{"formula": "LuBi3O6", "sg": "R-3", "xc": "DD-RSH-CAM with spin-orbit coupling", "computed band gap [eV]": 3.81}
{"formula": "Rb2Pu2F7", "sg": "Cmmm", "xc": "r2SCAN meta-GGA", "volume [Å³/atom]": 19.9}
{"formula": "D022 VPt3", "sg": "I4/mmm", "observed": "formation enthalpy = -110 kJ/mol (direct synthesis calorimetry at 1473 K)", "xc": "BLYP", "formation energy [eV/atom]": -0.45}
{"formula": "ZrTiPd2Si2", "sg": "P-4m2", "xc": "r2SCAN meta-GGA", "elastic constant C13 [GPa]": 124.3, "elastic constant C33 [GPa]": 210.2, "elastic constant C44 [GPa]": 79.91, "Poisson's ratio (Hill average)": 0.319, "longitudinal speed of sound in a polycrystal [km/s]": 6.096, "transverse speed of sound in a polycrystal [km/s]": 3.144}
{"formula": "ScAuGe", "sg": "F-43m", "xc": "AM05", "computed smallest direct gap [eV]": 0.906}
{"formula": "Fe2AlB2", "sg": "Cmmm", "case": "at 600 K", "xc": "r2SCAN meta-GGA", "cubic forces at classical thermal displacements percent of harmonic": 19, "four phonon percent of heat carrying phonons scattering": 8, "tunnelling percent of conductivity": 1}
{"formula": "Ca2MgZn", "sg": "Cmcm", "xc": "r2SCAN meta-GGA", "interband ε2 (3 eV)": 3.7, "interband ε2 (5 eV)": 3.6}
{"formula": "(001)-oriented ZrCuGa2 surface", "sg": "P4/mmm", "case": "top layer a half-occupied layer of Ga, then ZrCu", "xc": "r2SCAN meta-GGA", "outer atoms move out from slab middle (Ga) [Å]": -0.14}
{"formula": "HfZrFeNi", "sg": "F-43m", "xc": "r2SCAN meta-GGA", "unscreened plasma energy of free electrons [eV]": 4.27, "lowest plasmon [eV]": 17.16, "sunlight absorbed by an opaque piece [%]": 43, "daylight through a 10 nm film [%]": 26, "mean interband ε2 from 800 to 2500 nm": 33}
{"formula": "ZrTiCSe", "sg": "P-6m2", "xc": "r2SCAN meta-GGA", "resistivity times mean free path along worst axis [×10⁻¹⁶ Ω m²]": 59.4}
{"formula": "HfCoNiPt", "sg": "Pmmm", "xc": "r2SCAN meta-GGA", "sizes of spin moments (with spin-orbit coupling, Hf) [μB]": 0.15, "sizes of spin moments (with spin-orbit coupling, Co) [μB]": 1.07, "sizes of spin moments (with spin-orbit coupling, Ni) [μB]": 0.22, "net spin moment (with spin-orbit coupling) [μB per formula unit]": 0.88}
{"formula": "FePt4", "sg": "R-3m", "xc": "r2SCAN meta-GGA", "states at Fermi level with spin-orbit coupling [per eV per atom]": 0.96, "cohesive energy with spin-orbit coupling [eV/atom]": 5.17}